Task: estimate the r2SCAN meta-GGA result for HfTiAuN in Cmcm.
Answer: unscreened Drude plasma frequency ħω_p 3.20 eV, smallest eigenvalue of the unscreened plasma frequency tensor 2.34 eV, lowest plasmon energy 14.91 eV, opaque-surface solar absorptance α_sol 44 %, daylight transmittance of a 10 nm film 25 % and hyperbolic bandwidth 0.00 eV

Q: What does HSE06 hybrid DFT give for trigonal Nb3RuC2N2 in P3m1, trigonal?
A: The calculated E_g is 0.00 eV.

Task: estimate the GW (G₀W₀@r2SCAN) result for triclinic nitrogen in P-1, triclinic (under 2 GPa pressure).
Answer: calculated E_g (direct) 12.66 eV
When N2 (Pa-3) is measured, the optical gap is 8.5 eV (film, 6 K, VUV absorption).

Q: What does r2SCAN + spin-orbit coupling give for MnB in I41/amd?
A: The magnetocrystalline anisotropy constant is -0.52 MJ/m³, the magnetic anisotropy energy (MAE) is -0.055 meV per magnetic atom and the spin-only saturation magnetization μ₀M_s is 1.52 T.
In the lab, MnB (FeB type, Pnma) shows a saturation moment per atom of 0.915 μB.